Calculated properties

Calculations on W2MoSe4Te2 (P3m1) with r²SCAN+D3(BJ) yield a lattice parameter along the a axis of 3.370 Å, a unit cell dimension c of 20.79 Å, a density ρ of 8.402 g cm⁻³ and an average nearest-neighbor distance ⟨dNN⟩ of 2.594 Å. With DFT (r2SCAN), we obtain for yttrium lutetium phosphide (Y4LuP5) (No. 87) (+2% equibiaxial strain in (001)) a lattice parameter along the a axis of 9.115 Å, a unit cell dimension c of 5.620 Å, a density ρ of 4.876 g cm⁻³, an average nearest-neighbor distance ⟨dNN⟩ of 2.810 Å, a shortest P–neighbor distance in the first coordination shell of 2.810 Å and a longest P bond length in the first coordination shell of 2.909 Å. With hybrid DFT (HSE06), we obtain for lanthanum zirconium oxide (La2Zr2O7) (No. 12) (-1.5% equibiaxial strain in (001)) a lattice parameter along the a axis of 7.020 Å, a cell length b of 9.932 Å, a unit cell dimension c of 5.760 Å, a density ρ of 4.812 g cm⁻³, an average nearest-neighbor distance ⟨dNN⟩ of 2.049 Å and a shortest O–neighbor distance in the first coordination shell of 1.974 Å. Measurements on unstrained La2Zr2O7 (pyrochlore, Fd-3m) find a density of 6.05 g/cm³ (ceramic, theoretical X-ray density, XRD lattice constant). Calculations on barium titanium sulfide (Ba3Ti2S6) (No. 139) (+0.5% equibiaxial strain in (001)) with DFT (PBEsol) yield a lattice parameter along the a axis of 4.743 Å, a unit cell dimension c of 24.18 Å, a density ρ of 4.275 g cm⁻³, an average nearest-neighbor distance ⟨dNN⟩ of 2.558 Å, a shortest Ba–neighbor distance in the first coordination shell of 3.107 Å and a longest Ba bond length in the first coordination shell of 3.800 Å. Calculations on indium silver telluride (InAg17Te12) (No. 5) with DFT (PBEsol) yield a lattice parameter along the a axis of 12.19 Å, a cell length b of 13.03 Å and a unit cell dimension c of 9.671 Å. With DFT (r2SCAN), we obtain for a substitutional Fe impurity at the Cu site in lautite (CuAsS) (on 1 of 8 sublattice sites) a lattice parameter along the a axis of 11.36 Å, a cell length b of 3.761 Å, a unit cell dimension c of 5.416 Å, a doped-site bond distance d_avg, averaged over the 4 nearest neighbours of 2.298 Å and a relative change in volume per atom of 0.076 %. With DFT (r2SCAN), we obtain for a substitutional Sn impurity at the As site in potassium calcium magnesium arsenide (K2CaMgAs2) (No. 115) (on 1 of 8 sublattice sites) a lattice parameter along the a axis of 4.828 Å, a unit cell dimension c of 7.904 Å, a doped-site bond distance d_avg, averaged over the 4 nearest neighbours of 3.055 Å and a relative change in volume per atom of 2.926 %. Calculations on C8H6N2S6 (No. 14) (P = 1.5 GPa) with r²SCAN+D3(BJ) yield a lattice parameter along the a axis of 3.786 Å, a cell length b of 9.712 Å, a unit cell dimension c of 14.69 Å, a density ρ of 1.993 g cm⁻³, an average nearest-neighbor distance ⟨dNN⟩ of 1.350 Å and a shortest C–neighbor distance in the first coordination shell of 1.084 Å. As measured, C8H6N2S6 (P21/c) has a = 4.046, b = 9.986, c = 14.858 Å (single crystal, 150 K, single-crystal X-ray diffraction, on the paper's own axes). With HSEsol, we obtain for Ag5SbS4 (Cmc21) a lattice parameter along the a axis of 7.693 Å, a cell length b of 12.287 Å and a unit cell dimension c of 8.662 Å. Experiment gives it a = 7.84, b = 12.47, c = 8.54 Å (diffraction, on the paper's own axes). Calculations on YRu2Cd3 intermetallic (No. 191) (P = 20 GPa) with DFT (r2SCAN) yield a lattice parameter along the a axis of 5.202 Å, a unit cell dimension c of 4.475 Å, a density ρ of 9.947 g cm⁻³, an average nearest-neighbor distance ⟨dNN⟩ of 2.699 Å, a shortest Y–neighbor distance in the first coordination shell of 3.004 Å and a longest Y bond length in the first coordination shell of 3.004 Å. With PBE+D3, we obtain for InI (Cmcm) a lattice parameter along the a axis of 4.774 Å, a cell length b of 12.630 Å and a unit cell dimension c of 4.756 Å. In experiments on InI (Cmcm), a = 4.75, b = 12.76, c = 4.91 Å (diffraction, on the paper's own axes). With r²SCAN+rVV10, we obtain for mercury tin sulfide (HgSnS) (No. 63) (P = 0.5 GPa) a lattice parameter along the a axis of 3.744 Å, a cell length b of 14.23 Å, a unit cell dimension c of 5.846 Å, a density ρ of 7.494 g cm⁻³, an average nearest-neighbor distance ⟨dNN⟩ of 2.700 Å and a shortest Hg–neighbor distance in the first coordination shell of 2.923 Å. Calculations on a substitutional Rh impurity at the Cu site in delafossite CuScO2 (No. 166) (on 1 of 13 sublattice sites) with DFT (r2SCAN) yield a lattice parameter along the a axis of 3.207 Å, a unit cell dimension c of 17.12 Å, a doped-site bond distance d_avg, averaged over the 2 nearest neighbours of 2.019 Å and a relative change in volume per atom of 0.017 %. Calculations on bismuth oxide (BiO2) (No. 15) (-1.5% equibiaxial strain in (100)) with hybrid DFT (HSE06) yield a lattice parameter along the a axis of 12.47 Å, a cell length b of 5.042 Å, a unit cell dimension c of 5.592 Å, a density ρ of 9.483 g cm⁻³, an average nearest-neighbor distance ⟨dNN⟩ of 2.094 Å and a shortest Bi–neighbor distance in the first coordination shell of 2.084 Å. Measurements on BiO2 (C2/c) find a = 12.367, b = 5.118, c = 5.567 Å (powder diffraction, on the paper's own axes). Calculations on cerium silicide (Ce5Si3) (No. 140) with DFT (PBEsol) yield a lattice parameter along the a axis of 7.637 Å and a unit cell dimension c of 12.57 Å. In the lab, it shows a = 7.89, c = 13.77 Å. Calculations on Mg5ZnO6 (P4/mmm) (at 3 GPa) with DFT (r2SCAN) yield a lattice parameter along the a axis of 2.961 Å, a unit cell dimension c of 12.56 Å, a density ρ of 4.266 g cm⁻³, an average nearest-neighbor distance ⟨dNN⟩ of 2.083 Å, a shortest Zn–neighbor distance in the first coordination shell of 2.094 Å and a longest Zn bond length in the first coordination shell of 2.128 Å. With DFT (r2SCAN), we obtain for CaHOF (No. 160) (+0.8% equibiaxial strain in (0001)) a lattice parameter along the a axis of 3.605 Å, a unit cell dimension c of 14.76 Å, a density ρ of 2.283 g cm⁻³, an average nearest-neighbor distance ⟨dNN⟩ of 1.526 Å, a shortest H–neighbor distance in the first coordination shell of 0.969 Å and a longest H bond length in the first coordination shell of 0.969 Å. With DFT (r2SCAN), we obtain for Pb2CGe (No. 160) (under uniaxial strain of +1.5% in the [0001] direction) a lattice parameter along the a axis of 4.076 Å, a unit cell dimension c of 21.18 Å, a density ρ of 8.157 g cm⁻³, an average nearest-neighbor distance ⟨dNN⟩ of 2.433 Å, a shortest C–neighbor distance in the first coordination shell of 2.306 Å and a longest C bond length in the first coordination shell of 2.450 Å. Calculations on Bi4As2Se3 (No. 164) with HSE06+D3 yield a lattice parameter along the a axis of 4.154 Å, a unit cell dimension c of 16.80 Å, a density ρ of 8.088 g cm⁻³, an average nearest-neighbor distance ⟨dNN⟩ of 2.872 Å, a shortest Se–neighbor distance in the first coordination shell of 2.832 Å and a longest Se bond length in the first coordination shell of 3.077 Å. Calculations on Cu2SiS3 (No. 36) (-3% equibiaxial strain in (001)) with hybrid DFT (HSE06) yield a lattice parameter along the a axis of 10.68 Å, a cell length b of 6.232 Å, a unit cell dimension c of 6.169 Å, a density ρ of 4.065 g cm⁻³, an average nearest-neighbor distance ⟨dNN⟩ of 2.153 Å and a shortest Si–neighbor distance in the first coordination shell of 2.073 Å. As measured, Cu2SiS3 (high-temperature form, Cmc21) has a = 3.684, c = 6.004 Å (298 K, on the paper's own axes). As measured, unstrained Cu2SiS3 (high-temperature form, Cmc21) has a density of 3.81 g/cm³. With DFT (r2SCAN), we obtain for scandium indium tungsten oxide (ScInW2O8) (No. 164) (P = 4 GPa) a lattice parameter along the a axis of 5.754 Å, a unit cell dimension c of 6.907 Å, a density ρ of 5.497 g cm⁻³, an average nearest-neighbor distance ⟨dNN⟩ of 1.872 Å, a shortest O–neighbor distance in the first coordination shell of 1.740 Å and a longest O bond length in the first coordination shell of 1.782 Å. Calculations on Ti3Ni4Ge4 (Immm) (-0.5% biaxial strain in the (001) plane) with DFT (r2SCAN) yield a lattice parameter along the a axis of 3.759 Å, a cell length b of 6.402 Å, a unit cell dimension c of 12.44 Å, a density ρ of 7.420 g cm⁻³, an average nearest-neighbor distance ⟨dNN⟩ of 2.420 Å and a shortest Ti–neighbor distance in the first coordination shell of 2.651 Å. Calculations on magnesium gold gallium selenide (Mg2AuGaSe4) (No. 121) (P = 2 GPa) with hybrid DFT (HSE06) yield a lattice parameter along the a axis of 5.906 Å, a unit cell dimension c of 11.29 Å, a density ρ of 5.323 g cm⁻³, an average nearest-neighbor distance ⟨dNN⟩ of 2.460 Å, a shortest Mg–neighbor distance in the first coordination shell of 2.539 Å and a longest Mg bond length in the first coordination shell of 2.539 Å. Calculations on Ba5Ga2Bi5 (C2/m) with DFT (r2SCAN) yield a lattice parameter along the a axis of 17.78 Å, a cell length b of 4.793 Å, a unit cell dimension c of 13.26 Å, a density ρ of 6.828 g cm⁻³, an average nearest-neighbor distance ⟨dNN⟩ of 3.140 Å and an angle β between the conventional lattice vectors a and c of 126.3 °.